Computed values

## BiOF (space group R-3m, rhombohedral)
r²SCAN shifted to the HSE06 gap results
RI at 589 nm (polarization ⊥ c): 2.17
n_c(589 nm): 2.12
measured: BiOF (zavaritskite, P4/nmm): refractive index 2.213 (at 589 nm, in the basal plane), refractive index 2.213 (at 589 nm)

## Ba5Hf2N6 (space group P-1, triclinic)
r²SCAN shifted to the HSE06 gap results
refractive index (589 nm, 48° from c): 2.59
n (λ = 589 nm, E at 8° to b): 2.64
refractive index at 589 nm in a direction 37° from the a axis: 2.70

## Li2TlCrF8 (space group Cmmm, orthorhombic)
r²SCAN+U shifted to the HSE06 gap results
index of refraction along a at a wavelength of 589 nm: 1.64
n_b(589 nm): 1.52
n_c(589 nm): 1.61

## CuAl3P2Se2 (space group P-4m2, tetragonal)
r²SCAN shifted to the HSE06 gap results
RI at 589 nm (polarization ⊥ c): 2.74
n_c(589 nm): 2.81

## SrBr2·6H2O (space group P321, trigonal)
r²SCAN+rVV10 shifted to the HSE06 gap results
RI at 589 nm (polarization ⊥ c): 1.63
n_c(589 nm): 1.58
measured: refractive index 1.576 (at 589 nm, in the basal plane, grain immersion in white light), refractive index 1.535 (single crystal, at 589 nm, along c)

## C12H8Cl2CoN4S2 (space group P-1, triclinic)
r²SCAN+rVV10 shifted to the HSE06 gap results
refractive index at 589 nm in a direction 35° from the a axis: 1.74
refractive index (589 nm, 20° from c): 1.94
n (λ = 589 nm, E at 37° to b): 2.08

## KTl2Sc3F12 (space group R-3m, rhombohedral)
r²SCAN shifted to the HSE06 gap + SOC results
RI at 589 nm (polarization ⊥ c): 1.56
n_c(589 nm): 1.62

## KLiPaSe3 (space group Cmcm)
r²SCAN+rVV10 shifted to the HSE06 gap results
index of refraction along a at a wavelength of 589 nm: 2.40
n_b(589 nm): 2.18
n_c(589 nm): 2.33

## LiCo(SeO4)2 (space group C2/m, monoclinic)
r²SCAN+U shifted to the HSE06 gap results
refractive index (589 nm, 13° from c): 2.02
n (λ = 589 nm, E at 7° to b): 2.07
refractive index at 589 nm in a direction 13° from the a axis: 2.11

## Ag2MgSiSe3S (space group Cm, monoclinic)
r²SCAN shifted to the HSE06 gap results
refractive index at 589 nm in a direction 14° from the a axis: 2.58
n_b(589 nm): 2.66
refractive index (589 nm, 48° from c): 2.69

## NaNbF5 (space group C2/c, monoclinic)
r²SCAN shifted to the HSE06 gap results
n_b(589 nm): 1.49
refractive index at 589 nm normal to the bc plane: 1.51
n_c(589 nm): 2.28

## RbOsF6 (space group R-3, rhombohedral)
r²SCAN shifted to the HSE06 gap results
RI at 589 nm (polarization ⊥ c): 1.60
n_c(589 nm): 1.61

## Bi2(SeO3)3 (space group P21/c, monoclinic)
r²SCAN shifted to the HSE06 gap + SOC results
refractive index n for 589 nm light polarised almost normal to the a–b plane: 2.13
refractive index at 589 nm in a direction 5° from the a axis: 2.16
n_b(589 nm): 2.17

## Mg3MnN3 (space group Cmcm, orthorhombic)
r²SCAN shifted to the HSE06 gap results
index of refraction along a at a wavelength of 589 nm: 3.08
n_b(589 nm): 2.75
n_c(589 nm): 2.58

## Ca2ScCrO6 (space group P21/c, monoclinic)
r²SCAN+U shifted to the HSE06 gap results
refractive index n for 589 nm light polarised almost normal to the a–b plane: 3.14
n_b(589 nm): 3.19
refractive index at 589 nm in a direction 8° from the a axis: 3.53

## MoN2F5 (space group Immm, orthorhombic)
r²SCAN+U+rVV10 shifted to the HSE06 gap results
index of refraction along a at a wavelength of 589 nm: 1.51
n_b(589 nm): 1.77
n_c(589 nm): 1.72

## CaAgP (space group Pnma, orthorhombic)
r²SCAN shifted to the HSE06 gap results
index of refraction along a at a wavelength of 589 nm: 4.03
n_b(589 nm): 3.79
n_c(589 nm): 4.65

## Cs2Ho2PaS6 (space group C2/m, monoclinic)
r²SCAN+rVV10 shifted to the HSE06 gap results
index of refraction at 589 nm for light polarized perpendicular to the ab-plane: 2.08
index of refraction along a at a wavelength of 589 nm: 2.45
n_b(589 nm): 2.47

## CeIBr3 (space group C2/m)
r²SCAN+rVV10 shifted to the HSE06 gap results
refractive index at 589 nm in a direction 27° from the a axis: 2.33
n_b(589 nm): 2.25
refractive index (589 nm, 23° from c): 3.23

## KNa(BH4)2 (space group R-3m, rhombohedral)
r²SCAN shifted to the HSE06 gap results
RI at 589 nm (polarization ⊥ c): 1.57
n_c(589 nm): 1.56

## NdMoO4Br (space group P-1, triclinic)
r²SCAN shifted to the HSE06 gap results
n (λ = 589 nm, E at 3° to b): 1.94
index of refraction at 589 nm approximately perpendicular to the bc-plane: 2.07
refractive index (589 nm, 18° from c): 2.12

## Rb2NaHgF6 (space group I4/mmm, tetragonal)
r²SCAN shifted to the HSE06 gap results
RI at 589 nm (polarization ⊥ c): 1.43
n_c(589 nm): 1.12

## Y6MnBr10 (space group P-1, triclinic)
r²SCAN+rVV10 shifted to the HSE06 gap results
refractive index at 589 nm in a direction 31° from the a axis: 1.84
refractive index (589 nm, 40° from c): 2.07
n (λ = 589 nm, E at 40° to b): 2.36

## Cd3Ga2Te6 (space group C2)
r²SCAN+rVV10 shifted to the HSE06 gap results
refractive index at 589 nm in a direction 8° from the a axis: 3.25
n_b(589 nm): 3.29
refractive index n for 589 nm light polarised almost normal to the a–b plane: 3.30